Simulation summary

r2SCAN+rVV10 gives FeB$_{12}$H$_{12}$ (P$\bar{1}$) a Fe 3d electron count per atom (filled states) of 6.4, an iron 3d band centre (filled states only, valence band top at zero) of -2.99 eV, a B 2p electron count per atom (filled states) of 2.4, a boron 2p band centre (filled states only, valence band top at zero) of -4.50 eV, a H 1s electron count per atom (filled states) of 0.9 and a hydrogen 1s band centre (filled states only, valence band top at zero) of -4.50 eV.

GGA-PBEsol gives Ca3CuSn2 (P4/mmm) a lowest Γ-point phonon frequency excluding acoustic modes (imaginary reported as negative) of 58.10 cm⁻¹.

r²SCAN gives Tl$_{4}$SiGe$_{3}$P$_{4}$ (Cm) a cell volume per atom of 26 Å³/atom.

r²SCAN predicts that CrCuGa$_{2}$ (P4/mmm) has a position of the reflectivity dip of 720 nm and a reflectance at the local minimum of the reflection spectrum of 52 %.

r2SCAN+rVV10 gives KCeAlS$_{4}$ (P2$_{1}$/m) a formation energy of -1.7 eV atom⁻¹.

r²SCAN gives NiRu$_{2}$Al$_{3}$ (P4/mmm) a bare Drude plasma energy of 5.49 eV, a minimum Drude plasma frequency over polarization directions of 4.41 eV, a lowest plasmon excitation energy of 22.01 eV, a −ε$_{1}$/ε$_{2}$ at 633 nm of 0.13, a total solar absorptance of an opaque surface of 41 % and a T$_{lum}$ (film thickness 10 nm) of 40 %.

r²SCAN predicts that the CsNaBa$_{2}$Hg$_{2}$Te$_{2}$Se$_{2}$F$_{2}$ (010) surface (C2/m) has a surface formation energy of 0.2 J m-2.

r2SCAN+rVV10 predicts that an Ag2BaSnSe4 (001) (I222)/calcium manganite (010) (Pnma) junction has a work of interfacial separation of 1.00 J m-2, a shortest distance across the interface of 2.39 Å and an interface dipole barrier of -1.22 eV.

r²SCAN gives Cr4Se8U (R-3m) an atomization energy per atom of 4.02 eV atom⁻¹, a ρ of 5.92 g/cc and a heat of formation with spin-orbit effects included of -0.971 eV atom⁻¹.

r2SCAN+rVV10 predicts that Cs2P2S6 (Immm) (at 300 K) has a median group velocity of heat-carrying phonons along the direction of highest thermal conductivity of 1.6 km/s and a median lifetime of heat-carrying phonons along the direction of highest thermal conductivity of 4.1 ps.

r2SCAN+rVV10 gives Ba$_{8}$RhPt$_{3}$ (R$\bar{3}$m) a total DOS at the Fermi energy calculated with SOC of 0.44 per eV per atom.

r²SCAN predicts that BaTaS3 (Pm-3m) has a real permittivity ε′ at 633 nm of 5.2 and an imaginary permittivity ε″ at 633 nm of 1.5.

r2SCAN+U predicts that MoP$_{3}$O$_{9}$ (Cc) has a cell volume per atom of 13 Å³/atom. Experimentally, it has a volume of 12.89 Å³/atom (diffraction).

r2SCAN+U+rVV10 gives Pb$_{5}$CuBr$_{12}$ (C2/m) an absolute value of the spin moment μ$_{S}$ at the Cu site (SOC included) of 0.49 Bohr magnetons and a total spin magnetization with SOC of 0.99 μB per formula unit.

r2SCAN+rVV10 gives alphaII-VO(PO$_{4}$) (absolute temperature 600 K) a Λ$_{median}$ of heat-carrying phonons of 13 nm, a thermal-conductivity-weighted median phonon group velocity of 3.4 km/s and a median phonon scattering time for heat-carrying modes of 4.1 ps.

PBE0 gives HgTe (P42/mnm) (+1% biaxial strain in the (001) plane) a cell volume per atom of 38 Å³/atom. As measured, unstrained HgTe (F-43m) has a volume of 33.50 Å³/atom (diffraction).

r2SCAN+U gives U2O5 (C2/c) a cell volume per atom of 16 Å³/atom. In experiments on U2O5 (Pnma), the volume is 16.04 Å³/atom (diffraction).

r²SCAN gives Ca$_{3}$Hf$_{3}$MoN$_{8}$ (R$\bar{3}$m) a ΔE$_{hull}$ of 85 meV/atom, an atomization energy per atom of 6.09 eV atom⁻¹, a ρ of 7.20 g/cc and a heat of formation with spin-orbit effects included of -1.467 eV atom⁻¹.

r2SCAN+rVV10 predicts that Bi$_{2}$AsSe (P2/c) has a total DOS at the Fermi energy calculated with SOC of 0.37 per eV per atom.

r²SCAN predicts that MgZrPt2Sb2 (I-42d) (at 600 K) has a Λ$_{median}$ of heat-carrying phonons of 40 nm, a thermal-conductivity-weighted median phonon group velocity of 2.2 km/s and a median phonon scattering time for heat-carrying modes of 15 ps.

r²SCAN predicts that FeGe (P4/mmm) has a net magnetic moment μ of 0.0 μB per atom. As measured, FeGe (B20, P213) has a saturation moment per atom of 0.5 μB (bulk, field-saturated helimagnet).

BLYP gives LiPdAu (Imma) (superlattice period 1 + 1) a near-Fermi-level density of states (DOS, window half-width ≈ 0.4 eV) of 0.347 states/eV per atom.

r2SCAN+rVV10 predicts that iridium(111) [Fm$\bar{3}$m]/alumina(0001) [R$\bar{3}$c] has a shortest distance across the interface of 2.46 Å and an interface dipole barrier of 1.81 eV.

TASK predicts that Ga$_{2}$SSe$_{2}$ (Imm2) (under biaxial strain of -1% in the (001) plane) has a calculated direct band gap of 2.764 eV.